DFT results

crystal  symmetry  case  experimental value  method  remark  result
trigonal ScAu$_2$Zn$_2$Ga  P$\bar{3}$m1  (10$\bar{1}$0) facet, film 11.6 angstroms in thickness  -  HSE  -  mean density of states in a window of roughly ±0.2 eV centred on E$_F$ 0.295 states/eV per atom
Ca8AgN4  I4/m, tetragonal  -  -  r²SCAN  -  N_4d(E$_F$) of Ag in states/(eV·Ag atom) 0.014; N_3d(E$_F$) of Ca in states/(eV·Ca atom) 0.18; N_2p(E$_F$) of N in states/(eV·N atom) 0.086
V4SeS7  P3m1  -  -  r2SCAN+D3(BJ)  doubtful: it includes the strain energy of another functional's geometry  formation energy -1.05 eV/atom
tetragonal Ba$_5$PtSe$_4$  I4/mmm  at a temperature of 600 K  -  r2SCAN+rVV10  -  phonon frequency below which 50% of the heat is carried for a grain size of 100 nm 54 cm⁻¹; phonon frequency below which 90% of the heat is carried for a grain size of 100 nm 99 cm⁻¹
tetragonal FeIr  I4$_1$/amd  -  -  r2SCAN with spin–orbit coupling  -  magnetocrystalline anisotropy constant 8.60 MJ/m³; E$_{MAE}$ 1.4 meV per magnetic atom
hexagonal WB$_4$  P6$_3$/mmc  -  WB4 (hexagonal hP10, P63/mmc): bulk modulus = 262.5 GPa (single crystal, 295 K, single-crystal X-ray diffraction under pressure to 54 GPa)  revPBE  -  bulk modulus K 288 GPa
hexagonal HfVB$_4$  P6/mmm  -  -  Eliashberg theory (on r2SCAN's linear response, with PBEsol's spin-orbit correction)  -  Sommerfeld coefficient γ (r2SCAN, SOC-corrected where applicable) 5.71 mJ/(mol K²); T$_c$ (anisotropic Eliashberg, r2SCAN, any SOC correction included) 0.3 K; total EPC strength 0.35; isotropic Eliashberg T$_c$ (r2SCAN, SOC-corrected where applicable) 0.2 K; defect-free London length λ$_L$ calculated with r2SCAN, including the spin-orbit correction if any 40 nm; r2SCAN superconducting coherence length in the clean limit, including any spin-orbit correction 3090 nm
Ba4ZnAg2Al  Pmm2  Pmm2 order with 50% unlike pairs  -  GGA-PBEsol  -  calculated bandgap 0.00 eV
monoclinic LiTl$_3$Th$_2$Te$_6$  C2/m  -  -  r2SCAN+rVV10  -  Tl 6s orbital occupancy per atom 1.9; occupied Tl 6s band center relative to the valence band maximum -4.90 eV; Tl 6p orbital occupancy per atom 1.0; Th 6d orbital occupancy per atom 2.4; Th 5f orbital occupancy per atom 0.6; occupied Th 5f band center relative to the valence band maximum -1.45 eV
NiAu3  I4/mmm  -  -  r²SCAN  -  abs(m$_{spin}$) on Ni (SOC) 0.42 μ_B
trigonal Cr$_6$O  P$\bar{3}$1m  -  -  HSE  -  lowest optical-branch frequency at the BZ center (negative for an imaginary mode) 84.44 cm⁻¹
monoclinic Fe$_4$(PO$_4$)$_3$(OH)$_3$  C2/c  -  -  r2SCAN+U  -  antiferromagnetic ordering temperature 63 K; magnetic ordering temperature in the mean-field approximation 226 K; Weiss temperature -227 K